Simulation summary

When Ba2Ag2SeSF2 in P4mm, #99 is calculated with r²SCAN, the isochoric heat capacity (50 K) is 84.0 J/(mol K), the isochoric heat capacity (100 K) is 143.2 J/(mol K), the isochoric heat capacity (200 K) is 180.8 J/(mol K), the isochoric heat capacity (298 K) is 190.4 J/(mol K), the isochoric heat capacity (600 K) is 197.6 J/(mol K) and the isochoric heat capacity (1000 K) is 198.4 J/(mol K).
When CsKYb2P2 in P4mm, #99 is calculated with r2SCAN+rVV10, the isochoric heat capacity (50 K) is 75.6 J/(mol K), the isochoric heat capacity (100 K) is 115.2 J/(mol K), the isochoric heat capacity (200 K) is 138.6 J/(mol K), the isochoric heat capacity (298 K) is 144.6 J/(mol K), the isochoric heat capacity (600 K) is 148.2 J/(mol K) and the isochoric heat capacity (1000 K) is 149.4 J/(mol K).
When BiRuS in P21/c, #14 is calculated with r²SCAN, the isochoric heat capacity (50 K) is 17.4 J/(mol K), the isochoric heat capacity (100 K) is 40.5 J/(mol K), the isochoric heat capacity (200 K) is 61.2 J/(mol K), the isochoric heat capacity (298 K) is 68.1 J/(mol K), the isochoric heat capacity (600 K) is 72.9 J/(mol K) and the isochoric heat capacity (1000 K) is 74.1 J/(mol K).
When ScPtAl in Pnma, #62 is calculated with r²SCAN, the isochoric heat capacity (50 K) is 19.2 J/(mol K), the isochoric heat capacity (100 K) is 42.6 J/(mol K), the isochoric heat capacity (200 K) is 62.7 J/(mol K), the isochoric heat capacity (298 K) is 69.0 J/(mol K), the isochoric heat capacity (600 K) is 73.2 J/(mol K) and the isochoric heat capacity (1000 K) is 74.4 J/(mol K).
When PdP2O7 in P21/c, #14 is calculated with r²SCAN, the isochoric heat capacity (50 K) is 18 J/(mol K), the isochoric heat capacity (100 K) is 55 J/(mol K), the isochoric heat capacity (200 K) is 115 J/(mol K), the isochoric heat capacity (298 K) is 155 J/(mol K), the isochoric heat capacity (600 K) is 213 J/(mol K) and the isochoric heat capacity (1000 K) is 234 J/(mol K).
We ran r²SCAN on Cu2MnGaS4 in I-42m, #121 and found that its isochoric heat capacity (50 K) is 49.6 J/(mol K), its isochoric heat capacity (100 K) is 104.0 J/(mol K), its isochoric heat capacity (200 K) is 161.6 J/(mol K), its isochoric heat capacity (298 K) is 180.0 J/(mol K), its isochoric heat capacity (600 K) is 194.4 J/(mol K) and its isochoric heat capacity (1000 K) is 197.6 J/(mol K).
We ran r²SCAN on La2MoSiO8 in P21/c and found that its isochoric heat capacity (50 K) is 44 J/(mol K), its isochoric heat capacity (100 K) is 104 J/(mol K), its isochoric heat capacity (200 K) is 179 J/(mol K), its isochoric heat capacity (298 K) is 220 J/(mol K), its isochoric heat capacity (600 K) is 271 J/(mol K) and its isochoric heat capacity (1000 K) is 288 J/(mol K).
When CuCoGaF6 in P-31c is calculated with r2SCAN+U, the isochoric heat capacity (50 K) is 43.2 J/(mol K), the isochoric heat capacity (100 K) is 97.2 J/(mol K), the isochoric heat capacity (200 K) is 164.7 J/(mol K), the isochoric heat capacity (298 K) is 192.6 J/(mol K), the isochoric heat capacity (600 K) is 215.1 J/(mol K) and the isochoric heat capacity (1000 K) is 221.4 J/(mol K).
When AgCrHfS4 in Cm, #8 is calculated with r²SCAN, the isochoric heat capacity (50 K) is 46.2 J/(mol K), the isochoric heat capacity (100 K) is 93.1 J/(mol K), the isochoric heat capacity (200 K) is 142.8 J/(mol K), the isochoric heat capacity (298 K) is 158.9 J/(mol K), the isochoric heat capacity (600 K) is 170.8 J/(mol K) and the isochoric heat capacity (1000 K) is 172.9 J/(mol K).
When Ba6Sc2Al4O15 in P2/c, #13 is calculated with r²SCAN, the isochoric heat capacity (50 K) is 111 J/(mol K), the isochoric heat capacity (100 K) is 256 J/(mol K), the isochoric heat capacity (200 K) is 435 J/(mol K), the isochoric heat capacity (298 K) is 526 J/(mol K), the isochoric heat capacity (600 K) is 626 J/(mol K) and the isochoric heat capacity (1000 K) is 656 J/(mol K).
When CaFe4O6 in Cmcm, #63 is calculated with r2SCAN+U, the isochoric heat capacity (50 K) is 24 J/(mol K), the isochoric heat capacity (100 K) is 87 J/(mol K), the isochoric heat capacity (200 K) is 180 J/(mol K), the isochoric heat capacity (298 K) is 222 J/(mol K), the isochoric heat capacity (600 K) is 260 J/(mol K) and the isochoric heat capacity (1000 K) is 268 J/(mol K).
We ran r²SCAN on GdLu7O12 in I212121 and found that its isochoric heat capacity (50 K) is 76 J/(mol K), its isochoric heat capacity (100 K) is 182 J/(mol K), its isochoric heat capacity (200 K) is 330 J/(mol K), its isochoric heat capacity (298 K) is 404 J/(mol K), its isochoric heat capacity (600 K) is 472 J/(mol K) and its isochoric heat capacity (1000 K) is 488 J/(mol K).
We ran r2SCAN+rVV10 on Cs2Mn3S4 in Ibam, #72 and found that its isochoric heat capacity (50 K) is 77.4 J/(mol K), its isochoric heat capacity (100 K) is 139.5 J/(mol K), its isochoric heat capacity (200 K) is 192.6 J/(mol K), its isochoric heat capacity (298 K) is 208.8 J/(mol K), its isochoric heat capacity (600 K) is 220.5 J/(mol K) and its isochoric heat capacity (1000 K) is 223.2 J/(mol K).
When Ba2SrS3 in P-3m1, #164 is calculated with r2SCAN+rVV10, the isochoric heat capacity (50 K) is 53.4 J/(mol K), the isochoric heat capacity (100 K) is 105.6 J/(mol K), the isochoric heat capacity (200 K) is 135.6 J/(mol K), the isochoric heat capacity (298 K) is 142.8 J/(mol K), the isochoric heat capacity (600 K) is 148.2 J/(mol K) and the isochoric heat capacity (1000 K) is 148.8 J/(mol K).
When NiCo5S8 in F-43m, #216 is calculated with r²SCAN, the isochoric heat capacity (50 K) is 35 J/(mol K), the isochoric heat capacity (100 K) is 130 J/(mol K), the isochoric heat capacity (200 K) is 258 J/(mol K), the isochoric heat capacity (298 K) is 302 J/(mol K), the isochoric heat capacity (600 K) is 336 J/(mol K) and the isochoric heat capacity (1000 K) is 344 J/(mol K).
When Ti3Zn3O in Fd-3m is calculated with r²SCAN, the isochoric heat capacity (50 K) is 27.3 J/(mol K), the isochoric heat capacity (100 K) is 84.0 J/(mol K), the isochoric heat capacity (200 K) is 137.2 J/(mol K), the isochoric heat capacity (298 K) is 155.4 J/(mol K), the isochoric heat capacity (600 K) is 169.4 J/(mol K) and the isochoric heat capacity (1000 K) is 172.9 J/(mol K).
When potassium lanthanum tetraphosphate (KLaP4O12) in P21, #4 is calculated with r²SCAN, the isochoric heat capacity (50 K) is 61 J/(mol K), the isochoric heat capacity (100 K) is 135 J/(mol K), the isochoric heat capacity (200 K) is 230 J/(mol K), the isochoric heat capacity (298 K) is 290 J/(mol K), the isochoric heat capacity (600 K) is 383 J/(mol K) and the isochoric heat capacity (1000 K) is 421 J/(mol K). When KLaP4O12 (P21) is measured, the heat capacity is 288.9 J/(mol K) (monoclinic long-chain polyphosphate (type III), 298 K, DSC).
We ran r2SCAN+U on lithium vanadium oxyphosphate (LiVO(PO4)) in Pnma, #62 and found that its isochoric heat capacity (50 K) is 11.2 J/(mol K), its isochoric heat capacity (100 K) is 45.6 J/(mol K), its isochoric heat capacity (200 K) is 100.8 J/(mol K), its isochoric heat capacity (298 K) is 132.0 J/(mol K), its isochoric heat capacity (600 K) is 174.4 J/(mol K) and its isochoric heat capacity (1000 K) is 188.8 J/(mol K).
When InSbSe in Pm, #6 is calculated with r2SCAN+rVV10, the isochoric heat capacity (50 K) is 33.9 J/(mol K), the isochoric heat capacity (100 K) is 56.4 J/(mol K), the isochoric heat capacity (200 K) is 69.0 J/(mol K), the isochoric heat capacity (298 K) is 72.0 J/(mol K), the isochoric heat capacity (600 K) is 74.1 J/(mol K) and the isochoric heat capacity (1000 K) is 74.7 J/(mol K).
We ran r²SCAN on CaRh2Sn in Fm-3m, #225 and found that its isochoric heat capacity (50 K) is 31.2 J/(mol K), its isochoric heat capacity (100 K) is 66.8 J/(mol K), its isochoric heat capacity (200 K) is 88.8 J/(mol K), its isochoric heat capacity (298 K) is 94.8 J/(mol K), its isochoric heat capacity (600 K) is 98.4 J/(mol K) and its isochoric heat capacity (1000 K) is 99.2 J/(mol K).
We ran r²SCAN on InGaN2 in I-42d, #122 and found that its isochoric heat capacity (50 K) is 12.4 J/(mol K), its isochoric heat capacity (100 K) is 31.6 J/(mol K), its isochoric heat capacity (200 K) is 57.6 J/(mol K), its isochoric heat capacity (298 K) is 74.0 J/(mol K), its isochoric heat capacity (600 K) is 91.6 J/(mol K) and its isochoric heat capacity (1000 K) is 96.8 J/(mol K).
When KClF6 in R-3, #148 is calculated with r²SCAN, the isochoric heat capacity (50 K) is 53.6 J/(mol K), the isochoric heat capacity (100 K) is 101.6 J/(mol K), the isochoric heat capacity (200 K) is 150.4 J/(mol K), the isochoric heat capacity (298 K) is 171.2 J/(mol K), the isochoric heat capacity (600 K) is 191.2 J/(mol K) and the isochoric heat capacity (1000 K) is 196.0 J/(mol K).
We ran r2SCAN+U on MnPdAsO6 in C2/c and found that its isochoric heat capacity (50 K) is 12.6 J/(mol K), its isochoric heat capacity (100 K) is 47.7 J/(mol K), its isochoric heat capacity (200 K) is 116.1 J/(mol K), its isochoric heat capacity (298 K) is 158.4 J/(mol K), its isochoric heat capacity (600 K) is 204.3 J/(mol K) and its isochoric heat capacity (1000 K) is 216.9 J/(mol K).
We ran r²SCAN on SrAu2Ge2 in I4/mmm and found that its isochoric heat capacity (50 K) is 66.5 J/(mol K), its isochoric heat capacity (100 K) is 101.0 J/(mol K), its isochoric heat capacity (200 K) is 117.5 J/(mol K), its isochoric heat capacity (298 K) is 121.5 J/(mol K), its isochoric heat capacity (600 K) is 124.0 J/(mol K) and its isochoric heat capacity (1000 K) is 124.5 J/(mol K).
We ran r²SCAN on PbReO4Cl in Pmn21, #31 and found that its isochoric heat capacity (50 K) is 56.0 J/(mol K), its isochoric heat capacity (100 K) is 90.3 J/(mol K), its isochoric heat capacity (200 K) is 122.5 J/(mol K), its isochoric heat capacity (298 K) is 138.6 J/(mol K), its isochoric heat capacity (600 K) is 161.0 J/(mol K) and its isochoric heat capacity (1000 K) is 168.7 J/(mol K).
We ran r²SCAN on LiNbO3-type lithium osmate (LiOsO3) and found that its isochoric heat capacity (50 K) is 9.0 J/(mol K), its isochoric heat capacity (100 K) is 31.0 J/(mol K), its isochoric heat capacity (200 K) is 70.5 J/(mol K), its isochoric heat capacity (298 K) is 92.0 J/(mol K), its isochoric heat capacity (600 K) is 114.5 J/(mol K) and its isochoric heat capacity (1000 K) is 121.0 J/(mol K).
When Ge8Te7Se in R3m, #160 is calculated with r2SCAN+rVV10, the isochoric heat capacity (50 K) is 202 J/(mol K), the isochoric heat capacity (100 K) is 323 J/(mol K), the isochoric heat capacity (200 K) is 378 J/(mol K), the isochoric heat capacity (298 K) is 389 J/(mol K), the isochoric heat capacity (600 K) is 397 J/(mol K) and the isochoric heat capacity (1000 K) is 398 J/(mol K).
We ran r²SCAN on Cu3Mo2O8(OH)2 in P-1, #2 and found that its isochoric heat capacity (50 K) is 60 J/(mol K), its isochoric heat capacity (100 K) is 139 J/(mol K), its isochoric heat capacity (200 K) is 240 J/(mol K), its isochoric heat capacity (298 K) is 296 J/(mol K), its isochoric heat capacity (600 K) is 367 J/(mol K) and its isochoric heat capacity (1000 K) is 394 J/(mol K).
We ran r²SCAN on LuSF in R-3m, #166 and found that its isochoric heat capacity (50 K) is 17.1 J/(mol K), its isochoric heat capacity (100 K) is 38.4 J/(mol K), its isochoric heat capacity (200 K) is 59.4 J/(mol K), its isochoric heat capacity (298 K) is 66.9 J/(mol K), its isochoric heat capacity (600 K) is 72.6 J/(mol K) and its isochoric heat capacity (1000 K) is 74.1 J/(mol K).
When B3N3H3Br3 in Pnma is calculated with r2SCAN+rVV10, the isochoric heat capacity (50 K) is 59 J/(mol K), the isochoric heat capacity (100 K) is 89 J/(mol K), the isochoric heat capacity (200 K) is 127 J/(mol K), the isochoric heat capacity (298 K) is 158 J/(mol K), the isochoric heat capacity (600 K) is 221 J/(mol K) and the isochoric heat capacity (1000 K) is 254 J/(mol K).
When C3H9AlO9 in R-3, #148 is calculated with r2SCAN+rVV10, the isochoric heat capacity (50 K) is 46 J/(mol K), the isochoric heat capacity (100 K) is 112 J/(mol K), the isochoric heat capacity (200 K) is 194 J/(mol K), the isochoric heat capacity (298 K) is 249 J/(mol K), the isochoric heat capacity (600 K) is 363 J/(mol K) and the isochoric heat capacity (1000 K) is 440 J/(mol K).
We ran r2SCAN+rVV10 on Tb7MnI12 in R-3, #148 and found that its isochoric heat capacity (50 K) is 296 J/(mol K), its isochoric heat capacity (100 K) is 424 J/(mol K), its isochoric heat capacity (200 K) is 478 J/(mol K), its isochoric heat capacity (298 K) is 490 J/(mol K), its isochoric heat capacity (600 K) is 496 J/(mol K) and its isochoric heat capacity (1000 K) is 498 J/(mol K).